First-principles data

In experiments on unstrained AlSb (F-43m), the density is 4.18 g/cm³ (solid at its melting point). aluminium antimonide (biaxially strained by +0.5% in the (001) plane) was studied in PBEsol, where its ρ<sub>calc</sub> equals 4.215 g/cc, its mean distance to the closest neighbouring atom equals 2.670 Å, its shortest Al–X distance (X in the first shell) equals 2.670 Å, its first-shell Al bond distance (max.) equals 2.670 Å and its out-of-plane strain ε<sub>⊥</sub> for the (001) orientation equals -0.503 %.

In the lab, SnF4 (I4/mmm) shows a density of 4.78 g/cm³ (292 K) and a cohesive energy of 3.69 eV per atom (heats of formation). Within r2SCAN+rVV10, stannic fluoride in Ccce, no. 68 is found to have a ρ<sub>calc</sub> of 5.58 g/cc and an energy of cohesion of 4.02 eV per atom.

Within r²SCAN, SnNbSe<sub>2</sub> in P6<sub>3</sub>/mmc, no. 194 is found to have a ρ<sub>calc</sub> of 6.47 g/cc, a decomposition energy (negative if stable) of 23 meV per atom, an energy of cohesion of 4.44 eV per atom and a N(E<sub>F</sub>) of 0.30 per eV per atom.

Li<sub>7</sub>N<sub>2</sub>F in R-3m, no. 166 was studied in r²SCAN, where its ρ<sub>calc</sub> equals 1.55 g/cc, its decomposition energy (negative if stable) equals 68 meV per atom and its energy of cohesion equals 3.07 eV per atom.

Within r²SCAN, LaIn3 in Pm-3m is found to have a ρ<sub>calc</sub> of 7.41 g/cc, an energy of cohesion of 3.37 eV per atom and a N(E<sub>F</sub>) of 0.58 per eV per atom.

Within PBEsol, LiTcO<sub>3</sub> in R3c, no. 161 is found to have a ρ<sub>calc</sub> of 5.21 g/cc and a N(E<sub>F</sub>) of 0.57 per eV per atom.

Within r²SCAN, RbNaCoH5 in Pmmm is found to have a ρ<sub>calc</sub> of 2.79 g/cc, a decomposition energy (negative if stable) of 40 meV per atom and an energy of cohesion of 2.48 eV per atom.

Within r2SCAN+rVV10, ordered Rb₀.₂₅K₀.₇₅S in C2 is found to have a ρ<sub>calc</sub> of 2.15 g/cc and an energy of cohesion of 3.08 eV per atom.

In the lab, SrAg2Ge2 (I4/mmm) shows a = 4.45, c = 10.85 Å (diffraction). SrAg2Ge2 in I4/mmm was studied in PBEsol, where its ρ<sub>calc</sub> equals 7.147 g/cc, its mean distance to the closest neighbouring atom equals 2.711 Å, its unit-cell parameter a equals 4.419 Å, its c equals 10.67 Å and its average distance from the Ge site to its 5 nearest neighbors equals 2.601 Å.

Within r²SCAN, Ba<sub>3</sub>MgMn<sub>2</sub>O<sub>6</sub> in C2, no. 5 is found to have a ρ<sub>calc</sub> of 5.20 g/cc, a decomposition energy (negative if stable) of 38 meV per atom and an energy of cohesion of 5.16 eV per atom.

Measurements on HgBr2 (Cmc21) find a density of 5.92 g/cm³ (given as specific gravity) and a cohesive energy of 1.57 eV per atom (heats of formation). mercury dibromide in Pa-3, no. 205 was studied in r2SCAN+rVV10, where its ρ<sub>calc</sub> equals 5.99 g/cc and its energy of cohesion equals 1.73 eV per atom.

Within r2SCAN+rVV10, Li<sub>3</sub>AgMoO<sub>5</sub> in Cc, no. 9 is found to have a ρ<sub>calc</sub> of 4.88 g/cc, a decomposition energy (negative if stable) of 93 meV per atom and an energy of cohesion of 4.73 eV per atom.

antiperovskite Mn<sub>3</sub>PdN was studied in r²SCAN, where its ρ<sub>calc</sub> equals 7.52 g/cc, its decomposition energy (negative if stable) equals -31 meV per atom, its energy of cohesion equals 4.26 eV per atom and its N(E<sub>F</sub>) equals 0.39 per eV per atom.

Within r2SCAN+U+rVV10, MnPt<sub>3</sub>O<sub>7</sub> in R-3, no. 148 is found to have a ρ<sub>calc</sub> of 9.09 g/cc and a decomposition energy (negative if stable) of 172 meV per atom.

Within r²SCAN, pyrite-type zinc disulfide is found to have a ρ<sub>calc</sub> of 4.09 g/cc, a decomposition energy (negative if stable) of 145 meV per atom and an energy of cohesion of 2.97 eV per atom.

AgMnRuBr<sub>6</sub> in P312, no. 149 was studied in r2SCAN+U+rVV10, where its ρ<sub>calc</sub> equals 5.13 g/cc and its decomposition energy (negative if stable) equals 26 meV per atom.

As measured, P3N3Br6 (Pnma) has a density of 3.182 g/cm³ (single crystal, X-ray). Within r2SCAN+D4, P<sub>3</sub>N<sub>3</sub>Br<sub>6</sub> in R3m, no. 160 is found to have a ρ<sub>calc</sub> of 2.87 g/cc and a decomposition energy (negative if stable) of 34 meV per atom.

Within r²SCAN, Cs<sub>2</sub>KCuF<sub>6</sub> double perovskite is found to have a ρ<sub>calc</sub> of 4.47 g/cc, a decomposition energy (negative if stable) of -43 meV per atom and an energy of cohesion of 3.74 eV per atom.

Mn<sub>3</sub>FeSi in P2<sub>1</sub>3, no. 198 was studied in r²SCAN, where its ρ<sub>calc</sub> equals 6.42 g/cc, its energy of cohesion equals 3.98 eV per atom and its N(E<sub>F</sub>) equals 0.44 per eV per atom.

Experiment gives CrB (Cmcm) a density of 6.15 g/cm³. Within r²SCAN, chromium monoboride in Cmcm, no. 63 is found to have a ρ<sub>calc</sub> of 6.31 g/cc, a decomposition energy (negative if stable) of 6 meV per atom, an energy of cohesion of 5.26 eV per atom and a N(E<sub>F</sub>) of 0.53 per eV per atom.

Measurements on LiZnSb (P63mc) find a density of 5.222 g/cm³ (GaGeLi type). Within r²SCAN, hexagonal lithium zinc antimonide is found to have a ρ<sub>calc</sub> of 5.31 g/cc, a decomposition energy (negative if stable) of -45 meV per atom and an energy of cohesion of 2.32 eV per atom.

Experimentally, U3O8 (orthorhombic, Amm2) has a density of 8.39 g/cm³ (theoretical density). Within r²SCAN, U3O8 in P-62m is found to have a ρ<sub>calc</sub> of 8.44 g/cc, a decomposition energy (negative if stable) of -2 meV per atom, an energy of cohesion of 6.99 eV per atom and a N(E<sub>F</sub>) of 0.52 per eV per atom.

Li<sub>2</sub>WO<sub>4</sub>·H<sub>2</sub>O in Pna2<sub>1</sub>, no. 33 was studied in r2SCAN+rVV10, where its ρ<sub>calc</sub> equals 3.74 g/cc, its decomposition energy (negative if stable) equals 44 meV per atom and its energy of cohesion equals 5.03 eV per atom.

Li2AlZn in F-43m (1 + 1 superlattice) was studied in PBEsol, where its ρ<sub>calc</sub> equals 3.044 g/cc, its mean distance to the closest neighbouring atom equals 2.660 Å, its unit-cell parameter a equals 6.143 Å, its average distance from Al to its 8 nearest neighbors equals 2.660 Å and its average distance from Zn to its 8 nearest neighbors equals 2.660 Å.

Within r²SCAN, AgRh(CO<sub>3</sub>)<sub>2</sub> in P6<sub>3</sub>/m, no. 176 is found to have a ρ<sub>calc</sub> of 5.00 g/cc, a decomposition energy (negative if stable) of 2 meV per atom and an energy of cohesion of 5.16 eV per atom.

As measured, AgCuSe (P4/nmm) has a density of 7.91 g/cm³ (tetragonal). Within r²SCAN, silver copper selenide in P4/nmm, no. 129 is found to have a ρ<sub>calc</sub> of 7.89 g/cc, a decomposition energy (negative if stable) of 52 meV per atom, an energy of cohesion of 3.20 eV per atom and a N(E<sub>F</sub>) of 0.07 per eV per atom.

SrIr<sub>2</sub>B<sub>2</sub> in Fddd, no. 70 was studied in PBE, where its ρ<sub>calc</sub> equals 10.58 g/cc, its energy of cohesion equals 6.38 eV per atom and its N(E<sub>F</sub>) equals 0.19 per eV per atom.

Within r2SCAN+U, NiSnF4 in Fdd2 is found to have a ρ<sub>calc</sub> of 5.02 g/cc and a decomposition energy (negative if stable) of 138 meV per atom.

Within r2SCAN+rVV10, scheelite-type SrZnF<sub>4</sub> is found to have a ρ<sub>calc</sub> of 4.49 g/cc, a decomposition energy (negative if stable) of 22 meV per atom and an energy of cohesion of 4.63 eV per atom.

Sn<sub>5</sub>As<sub>2</sub>Te<sub>8</sub> in P-3m1, no. 164 was studied in r2SCAN+rVV10, where its ρ<sub>calc</sub> equals 6.46 g/cc, its decomposition energy (negative if stable) equals 31 meV per atom, its energy of cohesion equals 3.06 eV per atom and its N(E<sub>F</sub>) equals 0.05 per eV per atom.

half-Heusler ScNiBi was studied in r²SCAN, where its ρ<sub>calc</sub> equals 8.67 g/cc, its decomposition energy (negative if stable) equals -142 meV per atom and its energy of cohesion equals 4.36 eV per atom.

Within r²SCAN, MnFeS2 in Pmc21 is found to have a ρ<sub>calc</sub> of 3.60 g/cc, a decomposition energy (negative if stable) of 38 meV per atom and an energy of cohesion of 4.25 eV per atom.